{"formula": "SiS2-type beryllium bromide", "experiment": "highest zone-centre phonon 585 cm⁻¹ (powder, Raman spectroscopy)", "xc": "r2SCAN+rVV10", "remark": "without LO-TO splitting", "highest zone-center phonon [cm⁻¹]": 596}
{"formula": "ZrTlF5", "sg": "P2_1/c", "xc": "r2SCAN meta-GGA", "remark": "without LO-TO splitting", "highest zone-center phonon [cm⁻¹]": 615}